r2SCAN meta-GGA run on orthorhombic lead copper oxide PbCu2O3 (space group Cmme) finished: density = 8.24 g/cm³, energy above competing phases = 33 meV/atom, cohesive energy = 4.08 eV/atom
r2SCAN+D4 run on monoclinic GeAsS (space group C2/m) finished: net moment = 0.00 μB per atom
DFT (PBE) run on cubic manganese silicide MnSi (space group Pm-3m) finished: net moment = 0.00 μB per atom [experiment: MnSi (phase not stated): saturation moment per atom 0.2 μB (spontaneous moment)]
isotropic Eliashberg theory in PBEsol run on tetragonal strontium nickel aluminum silicide SrNiAl2Si (space group I4mm) finished: superconducting temperature by isotropic Eliashberg theory = 0.0 K
DFT (PBEsol) run on cassiterite (SnO2), ε_[001] = -1%, uniaxial finished: lowest optical phonon at the zone centre (negative if imaginary) = 100.2 cm⁻¹, mean lattice thermal conductivity at 300 K = 39.91 W/(m K), lattice thermal conductivity across the c axis at 300 K = 32.70 W/(m K), lattice thermal conductivity along the c axis at 300 K = 54.32 W/(m K), mean lattice thermal conductivity at 300 K with a single isotope of each element = 42.18 W/(m K) [experiment: unstrained SnO2 (P42/mnm): thermal conductivity 31.1 W/(m K) (ceramic, 315 K, 98 wt% SnO2, bulk density 6.5 g/cm3), thermal conductivity 98 W/(m K) (along c, 300 K); unstrained SnO2 (rutile, P42/mnm): thermal conductivity 55 W/(m K) (in the basal plane)]
DFT (PBEsol) run on BaAu2 (space group P6/mmm), +0.5% biaxial strain in the (10-10) plane finished: density of states within about 0.2 eV of the Fermi level = 0.339 states/eV per atom, mean Fermi velocity = 6.081 10⁵ m/s, Drude plasma energy (mean over directions) = 4.223 eV, resistivity times mean free path, ρλ (mean over directions) = 22.76 10⁻¹⁶ Ω m², energy relative to the unstrained cell = 0.186 meV/atom, mean in-plane stress, positive in tension = 0.256 GPa
r2SCAN meta-GGA run on tetragonal titanium copper hydride Ti2CuH2 (space group I4/mmm) finished: highest vibration at Γ, without the longitudinal shift = 1353 cm⁻¹, lowest optical vibration = 158 cm⁻¹, frequency of H in step with its own copies = 1248 cm⁻¹
DFT (PBE) run on PrFe2B6 (space group Pmma) finished: bulk modulus = 205 GPa
DFT (PBEsol) run on AuCu3-type YIn3 (space group Pm-3m), +1.5% biaxial strain in the (001) plane, other dimensions held finished: density of states within about 0.2 eV of the Fermi level = 0.446 states/eV per atom, mean Fermi velocity = 7.329 10⁵ m/s, Drude plasma energy (mean over directions) = 6.314 eV, Drude plasma energy (in the basal plane) = 6.174 eV, Drude plasma energy (along c) = 6.586 eV, resistivity times mean free path, ρλ (mean over directions) = 11.28 10⁻¹⁶ Ω m²
r2SCAN meta-GGA run on tetragonal lithium silver fluoride LiAgF4 (space group I4/mcm) finished: density = 4.51 g/cm³, energy above competing phases = 32 meV/atom, cohesive energy = 3.18 eV/atom
r2SCAN+rVV10 run on rhombohedral SnBrCl (space group R-3) finished: energy of formation = -0.96 eV per atom
DFT-LDA run on trigonal intermetallic W2Ag (space group P-3m1) finished: energy of formation = 0.52 eV per atom